First-principles data

Ba2BiTaO6 (space group R-3), -2% uniaxial strain along [1-100] / DFT-PBE (remark: doubtful: the cells may differ in a second way, such as a distortion that only some of them made, so their differences needn't come from the stated change) / lattice constant c 15.01 Å / density 7.863 g/cm³ / mean distance to the nearest neighbour 2.184 Å / shortest distance from Bi to its first shell of neighbours 2.363 Å / longest distance from Bi to its first shell of neighbours 2.369 Å / mean transverse strain 0.807 %
RbCs2Cl3 (space group No. 164) / r2SCAN+rVV10 / density 3.88 g/cm³ / energy above competing phases 10 meV/atom / cohesive energy 3.37 eV/atom
Ga2Se5 (space group P21) / r2SCAN+D4 / magnetic moment 0.00 μB per atom
Sc3TcAg2 (space group P4/mmm) / DFT-r2SCAN / phonon-limited resistivity at 300 K along the best direction 15.32 μΩ cm / ratio of the highest to the lowest resistivity by direction 1.61 / phonon-limited resistivity at 77 K by Ziman's formula in r2SCAN 3.52 μΩ cm / rise of the phonon-limited resistivity with temperature at 300 K in r2SCAN 0.357 % per K / Drude lifetime of the electrons at 300 K in r2SCAN 9.6 fs / plasma energy in r2SCAN 5.00 eV
AgReO4 (space group Cmcm) / DFT-r2SCAN / density 5.87 g/cm³ / cohesive energy 5.02 eV/atom; vs observed: AgReO4 (I41/a): density 7.05 g/cm³ (298 K)
AgYTe2 (space group P3m1) / DFT-HSE06 / calculated least direct gap 2.44 eV
wurtzite aluminum nitride, at 4 GPa / DFT-PBEsol (remark: without LO-TO splitting) / highest zone-center phonon 733 cm⁻¹; vs observed: AlN (F-43m): highest zone-centre phonon 646 cm⁻¹ (film, infrared spectroscopic ellipsometry)
Ga3Co5 (space group No. 123), double counting: fixed, kelvin: 300 / PBEsol+DMFT at 300 K with a fixed double counting / magnetic ions' share of the states at the poorer edge of the gap by DMFT, taken as 0 if there is no gap or a wide band sets it 0.0 %
ZnCu3S8 (space group No. 148) / DFT-r2SCAN / width of the clear window above the lowest plasmon 0.00 eV / width of the hyperbolic range of photon energy 0.00 eV / chroma C* 21 / lightness L* 48 / redness a* -9 / yellowness b* -19
calcite calcium carbonate, at 6 GPa / DFT-PBEsol / lowest optical phonon at the zone centre (negative if imaginary) 45.23 cm⁻¹ / mean electronic relative permittivity 2.877 / long-wavelength refractive index (mean over directions) 1.696 / birefringence (extraordinary less ordinary index) -0.204; vs observed: CaCO3 (R-3c) at ambient pressure: refractive index 1.63 (average, white pigment); CaCO3 (calcite, R-3c) at ambient pressure: electronic permittivity 2.182 (along c, extrapolated from visible refractive index, refractive index dispersion), size of the birefringence 0.164 (single crystal, mean value)
ScBaHO2 (space group No. 123) / r2SCAN+rVV10 / magnetic moment 0.00 μB per atom
HfKIO6 (space group No. 129) / DFT-r2SCAN / magnetic moment 0.00 μB per atom
RaKTeF (space group No. 129) / DFT-HSE06 / magnetic moment 0.00 μB per atom
Al–0.11 at.% Ni alloy (200 nm grain size, Σ5(310) GBs) / DFT-PBE / segregation energy -0.867 eV
B2 RuTi (space group No. 221) / DFT-r2SCAN / width of the hyperbolic range of photon energy 0.00 eV / chroma C* 3 / lightness L* 82 / redness a* 0.00 / yellowness b* -3 / least plasma energy over polarisations 4.73 eV
BiK2Rb (space group No. 225) / r2SCAN+rVV10 / volume 39.7 Å³ per atom